Computed values

## C₄H₂Cl₂N₄O₃ [P2₁/c]
r2SCAN+rVV10 results
E_above_hull: 591 meV per atom
crystal binding energy relative to isolated atoms: 4.41 eV/atom
D_calc: 1.98 g cm⁻³

## ordered W₀.₂₅Mo₀.₇₅S₂ [P6̄m2]
GFN1-xTB (tight binding) results
remark: doubtful: it relaxed to a cell whose proportions differ from the given one's by over 8%
frequency of the lowest Γ-point optical mode (negative values denote imaginary frequencies): 13.82 cm⁻¹

## Ba3CeInS6 [R-3c]
r2SCAN+rVV10 results
electron band mass: 30.00 m_0

## Au₂HPS₄ [P1]
PET-MAD-S 1.6 (machine-learned potential) results
remark: without LO-TO splitting
top zone-centre optical mode: 2599 cm⁻¹

## CdAt2 [R-3m]
rVV10 results
bulk modulus B0: 20 GPa

## SrHfCl6 [R-3]
r2SCAN + SOC results
band gap Eg including spin-orbit coupling (r2SCAN): 4.50 eV

## Na₃LiCoTeO₆ [C2]
r2SCAN+U shifted to the HSE06 gap results
refractive index n for 589 nm light polarised normal to (001): 1.78
RI at 589 nm (along b): 1.84
n (E ∥ a, λ = 589 nm): 1.84

## Ca₃Al₂O₆ (tricalcium aluminate) [I4/mmm], nitrogen substitutional on oxygen (N(O)), site 4e at 0 0 0.3
r2SCAN with HSE06 band edges results
(+/0) donor level below the conduction band: 4.20 eV
(0/-) acceptor level above the valence band: 1.41 eV
(0/-) acceptor level below the conduction band: 2.80 eV

## Al4PAs2Sb [I-4]
r2SCANh results
calculated energy gap: 1.86 eV

## Ni₇InP₂ [I4/mmm]
r2SCAN results
partial DOS of Ni 3d states at EF per eV and Ni atom: 0.59
partial DOS of In 5s states at EF per eV and In atom: 0.065
partial DOS of In 5p states at EF per eV and In atom: 0.16
partial DOS of P 3p states at EF per eV and P atom: 0.39

## La₂RhPt₃P₄ [P4̄m2]
r2SCAN results
product of resistivity and electron mean free path along the least favourable axis: 42.5 ×10⁻¹⁶ Ω m²

## B2 TmAu
optB88-vdW results
a-axis length: 3.538 Å
observed: a = 3.516 Å (diffraction)

## CaAu₂F₈ [I422]
r2SCAN results
principal EFG component Vzz at the Ca site: 1.24 ×10²¹ V/m²
(Vxx − Vyy)/Vzz at the Ca site: 0.00
absolute value of eQV_zz/h at the calcium nucleus: 1.22 MHz
maximum calcium nuclear quadrupole resonance (NQR) frequency: 0.262 MHz
principal EFG component Vzz at the F site: 21.8 ×10²¹ V/m²
(Vxx − Vyy)/Vzz at the F site: 0.07

## Ta₃W₄Cr [P4/mmm], molybdenum substitutional on tungsten (Mo(W)) (14-fold site), 1 in 16
r2SCAN results
a-axis length: 3.173 Å
lattice constant c: 12.73 Å
average distance from the dopant site to its 14 nearest neighbors: 2.908 Å
volume change per atom: -0.022 %

## TlGdSiSe₄ [P2₁]
r2SCAN+rVV10 results
n-type DOS effective mass: 3.4 m_0
Nc at room temperature: 1.6e+20 cm⁻³
gap to the next-higher conduction band in the same spin channel: 0.03 eV
hole effective mass mh*: 0.91 m_0
hole DOS mass mdh: 1.6 m_0
effective DOS Nv (T = 300 K): 5.2e+19 cm⁻³

## Rh₄Ga₃Sn [I4/mmm]
r2SCAN results
electronic density of states at the Fermi level N(EF): 0.31 per eV per atom

## ScZrAl₄ [F4̄3m]
r2SCAN results
frequency of the lowest Γ-point optical mode (negative values denote imaginary frequencies): 174.7 cm⁻¹

## YScPtZn [F4̄3m]
r2SCAN results
mean Bader atomic volume of yttrium: 14.8 Å³
mean Bader atomic volume of scandium: 11.8 Å³
mean Bader atomic volume of platinum: 31.4 Å³
mean Bader atomic volume of zinc: 21.5 Å³

## Si₅₆N₁₃H₃₁ glass (at.%, 2.288 g/cc)
r2SCAN results
remark: a learned potential made the glass
ε(0): 10.921

## TiNb₄In [Cmmm]
r2SCAN results
rms Fermi velocity: 4.03 10⁵ m/s
unscreened plasma frequency along a: 3.60 eV
plasma frequency for light polarized along b: 3.11 eV
plasma frequency ωp along c: 5.19 eV

## NbS₂ (niobium disulfide) [P6₃/mmc]
LDA results
D(E) averaged from about 0.4 eV below to about 0.4 eV above EF: 0.574 states/eV per atom

## Sr3V2O3S4 [P63]
r2SCAN results
F_vib(50 K): 47 meV per atom
F_vib(100 K): 44 meV per atom
F_vib(200 K): 28 meV per atom
F_vib(298 K): 3 meV per atom
F_vib(600 K): -113 meV per atom
F_vib(1000 K): -325 meV per atom

## ordered Hf₀.₅Ti₀.₅I₃ [C2/m]
r2SCAN+U+rVV10 results
hole eff. mass (a direction): 4.9 m_0
b-axis hole mass mh,b: 7.7 m_0

## CoFeRhS₄ [P4₁22]
r2SCAN results
3p-projected electron count per S site in the occupied bands: 4.7
sulfur 3p band centre (filled states only, Fermi level at zero): -3.92 eV